K2ZrTeO6 in Fm-3m was studied in r²SCAN, where its formation enthalpy equals -2.3 eV atom⁻¹.
Within rev-vdW-DF2, orthorhombic SrCuO2 is found to have a formation enthalpy of -1.9 eV atom⁻¹.
Within r2SCAN+rVV10, NaAlGe in P4/nmm is found to have a formation enthalpy of -0.3 eV atom⁻¹.
Within r²SCAN, RuIrPtCu in P3m1 is found to have a formation enthalpy of 0.1 eV atom⁻¹.
SiH2 in Pnma was studied in r2SCAN+rVV10, where its formation enthalpy equals 0.0 eV atom⁻¹.
YCu in Pm-3m was studied in LAK, where its formation enthalpy equals -0.2 eV atom⁻¹. Experimentally, it has a formation enthalpy of -39 kJ/mol.
Within r2SCAN+rVV10, lutetium oxychloride (LuOCl) in P2_13 is found to have a formation enthalpy of -3.3 eV atom⁻¹. Measurements on LuOCl (R-3m) find a formation enthalpy of -976.9 kJ/mol (powder, average of published experimental values).
Within PET-OMAD-S (machine-learned potential), yttrium disilicide (YSi2) in R-3m is found to have a formation enthalpy of -0.6 eV atom⁻¹.